Task: estimate the HSE06 result for Y7ScO12 (space group C2/c).
Answer: calculated band gap 5.54 eV

Q: What does r2SCAN give for TiRh₅Si (space group P4/mmm)?
A: The calculated band gap is 0.00 eV.

Q: What does evGW@r2SCAN give for AgHg₂ScSe₃S (space group Cm)?
A: The calculated band gap is 1.72 eV.

Q: What does HSE06 give for Ca₂ZnMoO₆ (space group R3)?
A: The calculated band gap is 3.89 eV.

Q: What does HSE06 give for orthorhombic perovskite sodium manganese trifluoride?
A: The calculated band gap is 5.00 eV.

Task: estimate the r2SCAN+rVV10 result for Tl₁₂O₅Se (space group C2/m).
Answer: calculated band gap 0.70 eV

Task: estimate the r2SCAN result for YPdGa₂ (space group Cmcm).
Answer: calculated band gap 0.00 eV

Q: What does PBEsol give for Hf₆Bi₂As (space group P6̄2m)?
A: The calculated band gap is 0.00 eV.

Task: estimate the HSE06 result for NiAs-type chromium(II) selenide (remark: not the ground state).
Answer: calculated band gap 0.00 eV

Task: estimate the r2SCAN result for perovskite YRuO₃.
Answer: calculated band gap 0.31 eV
In experiments on it, the band gap is 0.07 eV (temperature dependence of resistivity).

Task: estimate the HSE06 result for SnGe (space group R-3m) (at 2 GPa).
Answer: calculated band gap 0.00 eV

Task: estimate the r2SCAN result for SnSb4Te7 (space group P-3m1).
Answer: calculated band gap 0.29 eV